Simulation summary

Eu3LiO16S4 (space group Pm, #6) was studied in DFT-r2SCAN, where its convex hull distance ΔE_hull equals 0.0 meV atom⁻¹, its energy of cohesion equals 4.99 eV per atom, its DOS at EF equals 0.63 per eV per atom, its unrenormalized Sommerfeld coefficient γ0 equals 35.8 mJ/(mol K²) and its mass density equals 4.75 g cm⁻³.

Within DFT-r2SCAN, CaHfN2 (space group R-3m, #166) is found to have a minimum optical phonon frequency ω_min at the Γ point (imaginary modes negative) of 133.3 cm^-1, an orientation-averaged linear thermal expansion coefficient αL(300 K) of 8.099 ppm/K, a CTE perpendicular to c at room temperature of 8.075 ppm/K, a linear thermal expansion coefficient parallel to the c axis at room temperature of 8.147 ppm/K, a mode-averaged Grüneisen parameter at room temperature of 1.782 and a heat capacity Cp at room temperature of 79.56 J/(mol K).

Within DFT-r2SCAN, CoTi6N3 (space group P21/m) is found to have a convex hull distance ΔE_hull of 91 meV atom⁻¹, an energy of cohesion of 5.99 eV per atom, a DOS at EF of 0.49 per eV per atom, an unrenormalized Sommerfeld coefficient γ0 of 11.6 mJ/(mol K²) and a mass density of 5.39 g cm⁻³.

PtRh5Ti2 (space group Pbam, #55) was studied in DFT-r2SCAN, where its convex hull distance ΔE_hull equals 0.0 meV atom⁻¹, its energy of cohesion equals 6.03 eV per atom, its DOS at EF equals 0.62 per eV per atom, its unrenormalized Sommerfeld coefficient γ0 equals 11.68 mJ/(mol K²), its mass density equals 11.86 g cm⁻³ and its heat of formation with spin-orbit effects included equals -0.744 eV per atom.

Within DFT-r2SCAN, F3OPd2 (space group Pm, #6) is found to have a convex hull distance ΔE_hull of 72 meV atom⁻¹, an energy of cohesion of 3.39 eV per atom, a DOS at EF of 0.10 per eV per atom, an unrenormalized Sommerfeld coefficient γ0 of 1.44 mJ/(mol K²) and a mass density of 6.14 g cm⁻³.

Within PBEsol+DMFT, AlGd2Rh3 (space group R-3m, #166) (pressurized to 7.5 GPa) is found to have a Sommerfeld parameter γ of 5.598 mJ/(mol K²).

Within DFT-r2SCAN, Se4TeZn5 (space group I-4m2, #119) is found to have a constant-volume heat capacity (Cv, 50 K) of 86 J/(mol K), a constant-volume heat capacity (Cv, 100 K) of 170 J/(mol K), a constant-volume heat capacity (Cv, 200 K) of 224 J/(mol K), a constant-volume heat capacity (Cv, 298 K) of 238 J/(mol K), a constant-volume heat capacity (Cv, 600 K) of 246 J/(mol K) and a constant-volume heat capacity (Cv, 1000 K) of 248 J/(mol K).

Within DFT-r2SCAN, B12LaY (space group Fm-3m, #225) is found to have a convex hull distance ΔE_hull of 10 meV atom⁻¹, an energy of cohesion of 6.42 eV per atom, a DOS at EF of 0.12 per eV per atom, an unrenormalized Sommerfeld coefficient γ0 of 3.9 mJ/(mol K²) and a mass density of 4.24 g cm⁻³.

pyrite-type CoTe2 was studied in PBEsol+DMFT, where its Sommerfeld parameter γ equals 8.220 mJ/(mol K²). When CoTe2 (Pnnm) is measured, the Sommerfeld coefficient is 12.45 mJ/(mol K²) (below 7 K, from the heat capacity, on a single crystal).

Cu6O8Zn (space group Fm-3m, #225) (uniaxially strained by -1.5% along [111]) was studied in PBEsol+DMFT, where its Sommerfeld parameter γ equals 48.57 mJ/(mol K²).

Ga8IrY2 (space group P4/mmm, #123) was studied in DFT-r2SCAN, where its convex hull distance ΔE_hull equals 34 meV atom⁻¹, its energy of cohesion equals 4.04 eV per atom, its DOS at EF equals 0.34 per eV per atom, its unrenormalized Sommerfeld coefficient γ0 equals 8.8 mJ/(mol K²), its mass density equals 7.57 g cm⁻³ and its heat of formation with spin-orbit effects included equals -0.575 eV per atom.

Within r²SCAN+rVV10, EuFI2 (space group P63/mmc, #194) is found to have a convex hull distance ΔE_hull of 55 meV atom⁻¹, an energy of cohesion of 3.86 eV per atom, a DOS at EF of 1.26 per eV per atom, an unrenormalized Sommerfeld coefficient γ0 of 11.88 mJ/(mol K²), a mass density of 5.98 g cm⁻³ and a heat of formation with spin-orbit effects included of -2.327 eV per atom.

Within DFT-r2SCAN, K3NpS6Zr2 (space group C2/m, #12) is found to have a convex hull distance ΔE_hull of 26 meV atom⁻¹, an energy of cohesion of 4.81 eV per atom, a DOS at EF of 0.19 per eV per atom, an unrenormalized Sommerfeld coefficient γ0 of 5.5 mJ/(mol K²), a mass density of 4.19 g cm⁻³ and a heat of formation with spin-orbit effects included of -1.796 eV per atom.

Within r²SCAN+rVV10, a-Ga25Ge14Se61 (at.%) (remark: a learned potential made the glass) is found to have a vibrational entropy at room temperature of 4.61 k_B per atom and a zero-point energy of 28.4 meV atom⁻¹.

Within DFT-r2SCAN, GeIrSc (space group P4/nmm, #129) is found to have a convex hull distance ΔE_hull of 128 meV atom⁻¹, an energy of cohesion of 5.92 eV per atom, a DOS at EF of 0.30 per eV per atom, an unrenormalized Sommerfeld coefficient γ0 of 2.13 mJ/(mol K²), a mass density of 9.75 g cm⁻³ and a heat of formation with spin-orbit effects included of -0.896 eV per atom.

B2GaIr5Y2 (space group P4/mbm, #127) was studied in DFT-r2SCAN, where its convex hull distance ΔE_hull equals 15 meV atom⁻¹, its energy of cohesion equals 6.70 eV per atom, its DOS at EF equals 0.21 per eV per atom, its unrenormalized Sommerfeld coefficient γ0 equals 5.0 mJ/(mol K²), its mass density equals 14.26 g cm⁻³ and its heat of formation with spin-orbit effects included equals -0.771 eV per atom.

Within DFT-r2SCAN, BaO3Ta (space group Pm-3m, #221) is found to have a convex hull distance ΔE_hull of 40 meV atom⁻¹, an energy of cohesion of 6.85 eV per atom, a DOS at EF of 0.23 per eV per atom, an unrenormalized Sommerfeld coefficient γ0 of 2.75 mJ/(mol K²), a mass density of 8.88 g cm⁻³ and a heat of formation with spin-orbit effects included of -3.143 eV per atom.

Within PBEsol+DMFT, a (110) slab of HfMn2Nb (space group Fm-3m, #225) (8.7 Å thick layer) is found to have a Sommerfeld parameter γ of 25.204 mJ/(mol K²).

LuPtSi (space group Pnma) was studied in DFT-PBEsol, where its minimum optical phonon frequency ω_min at the Γ point (imaginary modes negative) equals 82.48 cm^-1, its orientation-averaged linear thermal expansion coefficient αL(300 K) equals 8.922 ppm/K, its mode-averaged Grüneisen parameter at room temperature equals 1.825, its heat capacity Cp at room temperature equals 71.73 J/(mol K) and its entropy at 298.15 K equals 107.31 J/(mol K).

SrAu2GaGe (space group P4/nmm) was studied in DFT-r2SCAN, where its convex hull distance ΔE_hull equals 0.0 meV atom⁻¹, its energy of cohesion equals 3.66 eV per atom, its DOS at EF equals 0.41 per eV per atom, its unrenormalized Sommerfeld coefficient γ0 equals 4.80 mJ/(mol K²), its mass density equals 9.73 g cm⁻³ and its heat of formation with spin-orbit effects included equals -0.606 eV per atom.

Cl6Rb2Sn (space group Fm-3m, #225) was studied in r²SCAN+rVV10, where its phonon contribution to the entropy (T = 50 K) equals 69.3 J/(mol K), its phonon contribution to the entropy (T = 100 K) equals 158.4 J/(mol K), its phonon contribution to the entropy (T = 200 K) equals 285.3 J/(mol K), its phonon contribution to the entropy (T = 298 K) equals 368.1 J/(mol K), its phonon contribution to the entropy (T = 600 K) equals 520.2 J/(mol K) and its phonon contribution to the entropy (T = 1000 K) equals 633.6 J/(mol K). When Cl6Rb2Sn (Fm-3m) is measured, the standard entropy is 377.6 J/(mol K) (298.15 K, low-temperature calorimetry).

O9SrV4 (space group P4/n, #85) was studied in r²SCAN+U, where its constant-volume heat capacity (Cv, 50 K) equals 36 J/(mol K), its constant-volume heat capacity (Cv, 100 K) equals 104 J/(mol K), its constant-volume heat capacity (Cv, 200 K) equals 202 J/(mol K), its constant-volume heat capacity (Cv, 298 K) equals 255 J/(mol K), its constant-volume heat capacity (Cv, 600 K) equals 316 J/(mol K) and its constant-volume heat capacity (Cv, 1000 K) equals 336 J/(mol K).

Ga3Ti (space group Pm-3m, #221) was studied in PBEsol+DMFT, where its Sommerfeld parameter γ equals 5.484 mJ/(mol K²). Experiment gives Ga3Ti (tetragonal, I4/mmm) a Sommerfeld coefficient of 3.6 mJ/(mol K²).

CuH2O12Se4Sr2 (space group P-1, #2) was studied in DFT-r2SCAN, where its constant-volume heat capacity (Cv, 50 K) equals 90 J/(mol K), its constant-volume heat capacity (Cv, 100 K) equals 195 J/(mol K), its constant-volume heat capacity (Cv, 200 K) equals 311 J/(mol K), its constant-volume heat capacity (Cv, 298 K) equals 378 J/(mol K), its constant-volume heat capacity (Cv, 600 K) equals 462 J/(mol K) and its constant-volume heat capacity (Cv, 1000 K) equals 491 J/(mol K).

B3TaV (space group Cmcm, #63) was studied in r²SCAN, harmonic, where its edge wavenumber ratio ν_high/ν_low for the first gap in the r2SCAN lattice vibration spectrum (1 in the absence of a gap) equals 1.43, its vibrational zero-point energy at the r²SCAN level equals 86.1 meV atom⁻¹, its lattice vibrational entropy (r2SCAN, T = 298 K) equals 71.5 J/(mol K) and its volumetric heat capacity at 298 K in the harmonic approximation (r2SCAN) equals 2.983 MJ/(m³·K).

Within DFT-r2SCAN, Mo3S2Se2 (space group P1, #1) is found to have a convex hull distance ΔE_hull of 41 meV atom⁻¹, an energy of cohesion of 4.68 eV per atom, a DOS at EF of 0.46 per eV per atom, an unrenormalized Sommerfeld coefficient γ0 of 7.63 mJ/(mol K²) and a mass density of 5.94 g cm⁻³.

FeSn (space group P6/mmm, #191) was studied in PBEsol+DMFT, where its Sommerfeld parameter γ equals 67.22 mJ/(mol K²).

Mo2SeS3 (space group P3m1) was studied in r²SCAN+rVV10, where its phonon contribution to the entropy (T = 50 K) equals 7.8 J/(mol K), its phonon contribution to the entropy (T = 100 K) equals 31.2 J/(mol K), its phonon contribution to the entropy (T = 200 K) equals 88.2 J/(mol K), its phonon contribution to the entropy (T = 298 K) equals 136.2 J/(mol K), its phonon contribution to the entropy (T = 600 K) equals 232.2 J/(mol K) and its phonon contribution to the entropy (T = 1000 K) equals 306.6 J/(mol K).

a-Al0.7Si0.3O0.66N0.66 was studied in r²SCAN+rVV10 (remark: a learned potential made the glass), where its vibrational entropy at room temperature equals 1.46 k_B per atom and its zero-point energy equals 98.0 meV atom⁻¹.

L10 CoPt (space group P4/mmm, #123) was studied in PBEsol+DMFT, where its Sommerfeld parameter γ equals 45.40 mJ/(mol K²).

CoCu4Ni (space group P4/mmm, #123) was studied in PBEsol+DMFT, where its Sommerfeld parameter γ equals 37.656 mJ/(mol K²).

Ca3GaN (space group Pm-3m, #221) was studied in DFT-r2SCAN, where its convex hull distance ΔE_hull equals 49 meV atom⁻¹, its energy of cohesion equals 3.48 eV per atom, its DOS at EF equals 0.61 per eV per atom, its unrenormalized Sommerfeld coefficient γ0 equals 7.15 mJ/(mol K²) and its mass density equals 2.96 g cm⁻³.